Calculated properties

## La2CoAlO6 (space group R-3)
DFT-HSE06 results
ε_∞: 4.80
index of refraction (n): 2.19
birefringence Δn: 0.019
sub-gap reflectivity R: 0.139
high-frequency polarizability α_∞: 14.6 Å³ per formula unit

## SrZn₃(CO₃)₄ (space group R32, #155)
DFT-r2SCAN results
remark: has imaginary modes
ε_∞: 3.01
index of refraction (n): 1.74
birefringence Δn: 0.196
sub-gap reflectivity R: 0.072
high-frequency polarizability α_∞: 20.2 Å³ per formula unit
highest LO frequency of the IR-active modes: 1603 1/cm

## Rb₂CuVS₄ (space group Fddd, #70)
r2SCAN and r2SCAN+rVV10 results
ε_∞: 4.53
vibrational part of the static dielectric constant: 2.41
index of refraction (n): 2.13
birefringence Δn: 0.479
sub-gap reflectivity R: 0.130
high-frequency polarizability α_∞: 26.7 Å³ per formula unit

## InAsO4 (space group Cmcm)
DFT-HSE06 results
ε_∞: 3.26
index of refraction (n): 1.81
birefringence Δn: 0.004
sub-gap reflectivity R: 0.082
high-frequency polarizability α_∞: 8.06 Å³ per formula unit

## Y₅AgSe₈ (space group F-43m, #216)
DFT-HSE06 results
ε_∞: 5.73
index of refraction (n): 2.39
birefringence Δn: 0.000
sub-gap reflectivity R: 0.169
high-frequency polarizability α_∞: 59.4 Å³ per formula unit

## Sr₂Pd₃O₈ (space group R-3m, #166)
DFT-HSE06 results
ε_∞: 5.63
index of refraction (n): 2.37
birefringence Δn: 0.678
sub-gap reflectivity R: 0.166
high-frequency polarizability α_∞: 26.3 Å³ per formula unit

## CaFe₂Ti₂(PO₄)₆ (space group R3, #146)
DFT-HSE06 results
ε_∞: 6.68
index of refraction (n): 2.59
birefringence Δn: 0.197
sub-gap reflectivity R: 0.196
high-frequency polarizability α_∞: 68.5 Å³ per formula unit

## strontium zirconium selenide (space group Pnma, #62)
r2SCAN and r2SCAN+rVV10 results
ε_∞: 8.38
vibrational part of the static dielectric constant: 18.0
index of refraction (n): 2.90
birefringence Δn: 0.361
sub-gap reflectivity R: 0.237
high-frequency polarizability α_∞: 21.9 Å³ per formula unit

## GaAl(BO₃)₂ (space group R-3, #148)
DFT-HSE06 results
ε_∞: 3.19
index of refraction (n): 1.79
birefringence Δn: 0.083
sub-gap reflectivity R: 0.079
high-frequency polarizability α_∞: 8.29 Å³ per formula unit

## elemental silicon (space group P2₁/m, #11)
DFT-r2SCAN results
ε_∞: 11.9
vibrational part of the static dielectric constant: 0.04
index of refraction (n): 3.45
birefringence Δn: 0.175
sub-gap reflectivity R: 0.303
high-frequency polarizability α_∞: 3.87 Å³ per formula unit
experiment: Si (Fd-3m): refractive index 3.4 (rounded); Si (cubic, Fd-3m): electronic permittivity 11.7

## Na₂TcF₆ (space group P-3m1, #164)
DFT-HSE06 results
ε_∞: 2.18
index of refraction (n): 1.48
birefringence Δn: 0.016
sub-gap reflectivity R: 0.037
high-frequency polarizability α_∞: 7.75 Å³ per formula unit

## In₃MoO₇ (space group P2₁, #4)
DFT-HSE06 results
ε_∞: 5.05
index of refraction (n): 2.25
birefringence Δn: 0.102
sub-gap reflectivity R: 0.147
high-frequency polarizability α_∞: 18.3 Å³ per formula unit

## Ca₅P₈ (space group C2/m, #12)
DFT-HSE06 results
ε_∞: 7.83
index of refraction (n): 2.80
birefringence Δn: 0.052
sub-gap reflectivity R: 0.224
high-frequency polarizability α_∞: 48.5 Å³ per formula unit

## KMgPO4·6H2O (space group Pmn21)
DFT-HSE06 results
ε_∞: 2.18
index of refraction (n): 1.48
birefringence Δn: 0.006
sub-gap reflectivity R: 0.037
high-frequency polarizability α_∞: 15.4 Å³ per formula unit

## SrAl₂C₂ (space group P-3m1, #164)
DFT-HSE06 results
ε_∞: 8.01
index of refraction (n): 2.83
birefringence Δn: 0.152
sub-gap reflectivity R: 0.228
high-frequency polarizability α_∞: 11.8 Å³ per formula unit

## CsHg(NO₃)Cl₂ (space group P6₃/mmc, #194)
DFT-r2SCAN results
ε_∞: 2.74
index of refraction (n): 1.65
birefringence Δn: 0.047
sub-gap reflectivity R: 0.061
high-frequency polarizability α_∞: 15.3 Å³ per formula unit
highest LO frequency of the IR-active modes: 1383 1/cm
experiment: size of the birefringence 0.145 (at 546 nm)

## auric fluoride (space group P6₁22, #178)
DFT-HSE06 results
ε_∞: 2.93
index of refraction (n): 1.71
birefringence Δn: 0.240
sub-gap reflectivity R: 0.069
high-frequency polarizability α_∞: 5.54 Å³ per formula unit

## double perovskite Sr₂DyRuO₆
r2SCAN and HSE06 results
ε_∞: 4.82
vibrational part of the static dielectric constant: 17.1
index of refraction (n): 2.19
birefringence Δn: 0.017
sub-gap reflectivity R: 0.140
high-frequency polarizability α_∞: 18.3 Å³ per formula unit

## Ba₃Ga₂ZrO₈ (space group P-3m1, #164)
DFT-HSE06 results
ε_∞: 3.68
index of refraction (n): 1.92
birefringence Δn: 0.065
sub-gap reflectivity R: 0.099
high-frequency polarizability α_∞: 24.7 Å³ per formula unit

## Na14Mn2O9 (space group P-3)
DFT-HSE06 results
ε_∞: 2.82
index of refraction (n): 1.68
birefringence Δn: 0.000
sub-gap reflectivity R: 0.064
high-frequency polarizability α_∞: 31.8 Å³ per formula unit

## LaAlIrO6 (space group P-31c)
DFT-HSE06 results
ε_∞: 5.22
index of refraction (n): 2.28
birefringence Δn: 0.153
sub-gap reflectivity R: 0.153
high-frequency polarizability α_∞: 16.1 Å³ per formula unit

## BaNi(SO₄)₂ (space group C2/m, #12)
DFT-HSE06 results
ε_∞: 2.64
index of refraction (n): 1.62
birefringence Δn: 0.042
sub-gap reflectivity R: 0.057
high-frequency polarizability α_∞: 13.8 Å³ per formula unit

## GeB3 (space group Imma)
DFT-r2SCAN results
ε_∞: 10.4
vibrational part of the static dielectric constant: 1.41
index of refraction (n): 3.22
birefringence Δn: 0.434
sub-gap reflectivity R: 0.277
high-frequency polarizability α_∞: 7.69 Å³ per formula unit

## Ba₂NbO(PO₄)₂F (space group P2₁, #4)
DFT-r2SCAN results
ε_∞: 2.94
vibrational part of the static dielectric constant: 6.76
index of refraction (n): 1.71
birefringence Δn: 0.036
sub-gap reflectivity R: 0.069
high-frequency polarizability α_∞: 21.6 Å³ per formula unit

## GaAlS₃ (space group Cc, #9)
DFT-HSE06 results
ε_∞: 4.81
index of refraction (n): 2.19
birefringence Δn: 0.060
sub-gap reflectivity R: 0.139
high-frequency polarizability α_∞: 14.7 Å³ per formula unit

## Ba₂PtZrO₆ (space group Fm-3m, #225)
DFT-HSE06 results
ε_∞: 5.09
index of refraction (n): 2.26
birefringence Δn: 0.000
sub-gap reflectivity R: 0.149
high-frequency polarizability α_∞: 19.1 Å³ per formula unit

## Mg2CrV3O8 (space group R-3)
r2SCAN+U and HSE06 results
ε_∞: 4.11
vibrational part of the static dielectric constant: 6.50
index of refraction (n): 2.03
birefringence Δn: 0.041
sub-gap reflectivity R: 0.115
high-frequency polarizability α_∞: 18.1 Å³ per formula unit

## Ba₂SmSbO₆ (space group Fm-3m, #225)
DFT-HSE06 results
ε_∞: 3.83
index of refraction (n): 1.96
birefringence Δn: 0.000
sub-gap reflectivity R: 0.105
high-frequency polarizability α_∞: 18.0 Å³ per formula unit

## Mg₁₄MnCrO₁₆ (space group Pmmm, #47)
DFT-HSE06 results
ε_∞: 3.21
index of refraction (n): 1.79
birefringence Δn: 0.011
sub-gap reflectivity R: 0.080
high-frequency polarizability α_∞: 30.8 Å³ per formula unit

## LaCu3Se3 (space group P-31m)
DFT-HSE06 results
ε_∞: 8.16
frequency of the lowest Γ-point optical mode: 58 1/cm
highest optical phonon frequency for q → 0 including the nonanalytic term: 206 1/cm

## Ba3Ca2Si2N6 (space group C2/c)
DFT-HSE06 results
ε_∞: 4.98
index of refraction (n): 2.23
birefringence Δn: 0.040
sub-gap reflectivity R: 0.145
high-frequency polarizability α_∞: 30.4 Å³ per formula unit

## VO2 (space group P-1)
DFT-HSE06 results
ε_∞: 5.68
index of refraction (n): 2.38
birefringence Δn: 0.335
sub-gap reflectivity R: 0.167
high-frequency polarizability α_∞: 4.87 Å³ per formula unit
experiment: VO2 (P21/c): electronic permittivity 9.7, refractive index 2.59